Simulation summary

With DFT-r2SCAN, we obtain for Cu12GaZn3 (No. 123) a permittivity at 633 nm (ε1) of -13 and a permittivity at 633 nm (ε2) of 4.0.
Calculations on Hg4SSe3 (No. 156) with DFT-r2SCAN yield an energy of formation of -0.24 eV/atom.
With r2SCAN+rVV10 and r2SCAN, we obtain for S3SbSc (No. 11) a mean longitudinal polar phonon of 37 meV.
With DFT-r2SCAN, we obtain for MoNb14Ta (No. 123) a resistivity times mean free path along worst axis of 5.10 ×10⁻¹⁶ Ω m².
With DFT-r2SCAN, we obtain for BaLa2MgO5 (No. 71) a gap slope with pressure of -13.3 meV/GPa, a computed gap slope with log volume of 1.54 eV, a computed least direct gap slope with log volume of 1.10 eV and a hydrostatic bulk modulus of 116 GPa.
With DFT-r2SCAN, we obtain for Cs2I6O18Zr (No. 148) (300 K) a lattice thermal conductivity (a) of 0.99 W/(m K), a lattice thermal conductivity (b) of 0.99 W/(m K) and a lattice thermal conductivity (c) of 1.1 W/(m K).
Calculations on Ge2Ir6Si (No. 174) with DFT-PBEsol yield an energy of formation of -0.07 eV/atom.
Calculations on Al2PSb (Cm) with r2SCAN+D3(BJ) yield a computed band gap of 1.08 eV.
Calculations on CaZnOS (calcium zinc oxysulfide) (No. 186) with DFT-r2SCAN yield a volume of 17.3 Å³/atom.
Calculations on a-Se0.35Ge0.3Te0.27Sb0.08 with r2SCAN+rVV10 (remark: a learned potential made the glass) yield an electronic dielectric constant of 10.6 and a static dielectric constant of 20.2.
Calculations on O5Sc2Sr3Te (No. 123) with DFT-r2SCAN yield a r2SCAN gap without the coupling of 2.75 eV.
With r2SCAN with HSE06 band edges, we obtain for a zinc vacancy in brannerite-type zinc metavanadate (No. 12) a zero phonon line (electron capture at charge +2) of 2.04 eV, a relaxation energy (electron capture at charge +2) of 0.76 eV, an emission peak if radiative (electron capture at charge +2) of 1.28 eV and an emission width at 300 K (electron capture at charge +2) of 0.51 eV.
With DFT-PBEsol, we obtain for a barium dopant on a lanthanum site in La2MgSi2 (No. 127) (1 out of 12) a substitution energy of 1.24 eV.
With DFT-r2SCAN, we obtain for NiSi2Ti2 (No. 12) a shear modulus of 79.1 GPa, a Young's modulus of 206 GPa, a Poisson ratio of 0.30, a density of 5.06 g/cm³, a hydrostatic bulk modulus of 171 GPa and a universal anisotropy index of 0.64.
Calculations on Br8CoFe2Rb (No. 1) with DFT-HSE06 yield a sizes of the largest moments within atomic spheres (Fe) of 3.91 μB, a sizes of the largest moments within atomic spheres (Co) of 2.63 μB and a sizes of the largest moments within atomic spheres (Br) of 0.16 μB.
Calculations on CuV3O8 (P-1) with DFT-r2SCAN yield a shear modulus of 38 GPa and a Young's modulus of 94 GPa.
With r2SCAN+rVV10, we obtain for AgP2Se6V (No. 1) a net moment of 0.20 μB/atom. Measurements on AgP2Se6V (C2) find a saturation moment per atom of 0.15 μB (isothermal magnetization).
Calculations on Hf2FeCoIr2In2 (P-4m2) with r2SCAN with spin–orbit coupling yield an orbital moments (spins along c, Hf) of -0.005 μB, an orbital moments (spins along c, Fe) of 0.084 μB, an orbital moments (spins along c, Co) of 0.053 μB, an orbital moments (spins along [110], Hf) of -0.006 μB, an orbital moments (spins along [110], Fe) of 0.078 μB and an orbital moments (spins along [110], Co) of 0.054 μB.
With DFT-r2SCAN, we obtain for CaMgSi (calcium magnesium silicide) (No. 62) an elastic constant (C44) of 53.3 GPa, an elastic constant (C55) of 41.7 GPa and an elastic constant (C66) of 45.4 GPa.
With r2SCAN+rVV10 with HSE06 band edges, we obtain for a hydrogen vacancy in C6H4Ag2N2O5 (No. 14) (4e site (0.16, 0.51, 0.37), in equilibrium with the decomposition products of the host) a formation energy with Fermi level at valence band top (charge +1) of 0.82 eV, a formation energy with Fermi level at valence band top (charge 0) of 1.39 eV and a formation energy with Fermi level at valence band top (charge -1) of 2.97 eV.
Calculations on Fe2Rh (No. 63) with DFT-r2SCAN yield an absorption of a small sphere in water (400 to 700 nm) of 11 μm²/μm³ and an absorption of a small sphere in water (700 to 1350 nm) of 5.5 μm²/μm³.
With DFT-r2SCAN, we obtain for AlRu2Sn (No. 123) an electrons per atom (filled shells, Ru 4d) of 7.7, a band centre from the Fermi level (filled shells, Ru 4d) of -2.10 eV, an electrons per atom (filled shells, Al 3p) of 2.0, a band centre from the Fermi level (filled shells, Al 3p) of -3.73 eV, an electrons per atom (filled shells, Sn 5s) of 1.1 and a band centre from the Fermi level (filled shells, Sn 5s) of -8.86 eV.
Calculations on Ba2Ag4Sn5 (Immm) with DFT-r2SCAN yield a volume of 27.1 Å³/atom.
Calculations on vacancy-ordered double perovskite cesium hexaiodoplatinate(IV) with r2SCAN with spin–orbit coupling (remark: The undoped crystal's own electrons and holes change the coefficient by 10 μV/K or more up to 10¹⁹ per cm³ at 600 K and up to 10²⁰ at 900 K, and the second set's often at heavier doping and lower temperature too. Those values, of which some even have their sign reversed, hang on the gap, and on giving electrons and holes the same relaxation time. r2SCAN usually makes a gap too narrow. HSE06 gives these bands a gap of 1.04 eV) yield a undoped conductivity over relaxation time (300 K) of 0.00019 ×10¹⁸ per Ω m s, a undoped conductivity over relaxation time (600 K) of 0.072 ×10¹⁸ per Ω m s and a undoped conductivity over relaxation time (900 K) of 0.68 ×10¹⁸ per Ω m s.
Calculations on amorphous Zn46Sn23Ge17W14 oxide with r2SCAN+rVV10 (remark: a learned potential made the glass) yield a harmonic heat capacity (500 K) of 0.485 J/(g K) and a harmonic heat capacity (600 K) of 0.502 J/(g K).
With DFT-r2SCAN, we obtain for Be2F8InRb (No. 12) an energy above hull of 19 meV/atom, a cohesive energy of 4.69 eV/atom and a density of 3.39 g/cm³.
Calculations on Au4Cu8Ge (No. 25) with DFT-r2SCAN yield a unscreened plasma energy of free electrons of 5.71 eV, a least unscreened plasma energy over polarisations of 5.33 eV, a plasmonic quality −ε1/ε2 at 633 nm of 1.3, a sunlight absorbed by an opaque piece of 22 %, a daylight through a 10 nm film of 32 % and a width of hyperbolic range of 0.00 eV.
With r2SCAN+rVV10, we obtain for a (111)-oriented surface of ThAs (thorium monoarsenide) (No. 225) (outermost layer a half-occupied layer of As, subsurface Th) a surface energy of 1.92 J/m2.
With r2SCAN+U, we obtain for MnPdRuO6 (C2/c) a mean electron mass of 1.80 m_e.
With r2SCAN+rVV10, we obtain for C4H14Al2N2O10P2 (No. 14) a mean phonon frequency (N) of 797 cm-1, a mean phonon frequency (H) of 1734 cm-1, a mean phonon frequency (Al) of 450 cm-1, a mean phonon frequency (C) of 841 cm-1, a mean phonon frequency (P) of 652 cm-1 and a mean phonon frequency (O) of 516 cm-1.
With r2SCAN+rVV10 with HSE06 band edges, we obtain for the Pm-3n Nb3Pt(100)/Pna2_1 MgSiN2(010) interface (remark: this method failed a lab check: a barrier's change between two metals on one substrate) an electron barrier of 2.58 eV and a hole barrier of 3.00 eV.
With DFT-r2SCAN, we obtain for a dilute Cr solute in YZr5N4 (C2/m) a heat of solution of Cr of 1.75 eV, a heat of solution of Cr at saturation of 1.75 eV and a change of volume by one atom of Cr of -4.9 Å³.